First-principles data

With r²SCAN, we obtain for AgZn (space group Cm, monoclinic) a ΔEf of -0.04 eV per atom. Experimentally, AgZn (β-brass (B2), Pm-3m) has a formation enthalpy of -6.27 kJ/mol (298 K).
Calculations on Y2NiSi2 (space group C2/m, monoclinic) with r²SCAN yield a ΔEf of -0.86 eV per atom.
With r²SCAN, we obtain for Ag2HgSiS4 (space group Pmn2_1, orthorhombic) a ΔEf of -0.42 eV per atom.
Calculations on WPt5 (space group P4/mmm, tetragonal) with WC (remark: doubtful: it includes the strain energy of another functional's geometry) yield a ΔEf of -0.15 eV per atom.
With r2SCAN+U, we obtain for Rb2CuHgF6 (space group I4/mmm, tetragonal) a ΔEf of -2.30 eV per atom.
With r²SCAN, we obtain for Pd2RuTe2 (space group Ibam, orthorhombic) a ΔEf of -0.26 eV per atom.
Calculations on ZrVInC (space group P-3m1, trigonal) with LDA (remark: doubtful: it includes the strain energy of another functional's geometry) yield a ΔEf of -0.55 eV per atom.
With r2SCAN+U, we obtain for K3Cu2CrCl9 (space group P-3m1, trigonal) a ΔEf of -1.50 eV per atom.
Calculations on LiZnAs (space group P6_3/mmc, hexagonal) with r²SCAN yield a ΔEf of -0.52 eV per atom.
With r²SCAN, we obtain for KAlSi3O8 (space group P-1, triclinic) a ΔEf of -3.05 eV per atom. Experimentally, it has a formation enthalpy of -946.3 kcal/mol (microcline, 298 K).
With r²SCAN, we obtain for CsCl-type IrGa a ΔEf of -0.43 eV per atom. When IrGa (Pm-3m) is measured, the formation enthalpy is -86.6 kJ/mol (298 K, direct synthesis calorimetry).
Calculations on ordered Hf0.5Zr0.5B2 (space group P6/mmm, hexagonal) with PET-OMAD-S (machine-learned potential) yield a ΔEf of -1.07 eV per atom.
Calculations on Sc2GeP (space group Cmcm, orthorhombic) with r²SCAN yield a ΔEf of -1.29 eV per atom.
With LDA, we obtain for Sc2NiAl3 (space group R-3m, rhombohedral) (remark: doubtful: it includes the strain energy of another functional's geometry) a ΔEf of -0.58 eV per atom.
With rev-vdW-DF2, we obtain for HfSSe (space group Pmn2_1, orthorhombic) (remark: doubtful: it includes the strain energy of another functional's geometry) a ΔEf of -1.53 eV per atom.
With r2SCAN+D3(BJ), we obtain for YSi2TaSe8 (space group I-4m2, tetragonal) a ΔEf of -0.74 eV per atom.